copper chromium hafnium sulfide CuCrHfS4 (space group No. 11) by hybrid DFT (HSE06) → theoretical band gap 0.00 eV
Mg-Au-In compound MgAuIn (space group No. 216) by hybrid DFT (HSE06) → theoretical band gap 0.00 eV
Tl2Cu2SnS4 (space group Ibam) by HSE06+D3 → theoretical band gap 1.09 eV [measured: band gap 1.4 eV (powder)]
sodium lithium protactinium bromide NaLiPaBr6 (space group No. 163) by hybrid DFT (HSE06) → theoretical band gap 3.35 eV
LiBaB9O15 (space group No. 167) by revPBE+D3 → theoretical band gap 6.01 eV
cubic Mg2Ge by DD-r2SCANH with spin-orbit coupling → theoretical band gap 0.63 eV [measured: band gap 0.54 eV (polycrystal)]
TiAl (space group P63/mmc) by hybrid DFT (HSE06) → theoretical band gap 0.00 eV [measured: TiAl (P4/mmm): band gap 0 eV (metallic, no gap)]
lead magnesium chloride PbMg2Cl6 (space group No. 162) by hybrid DFT (HSE06) → theoretical band gap 5.26 eV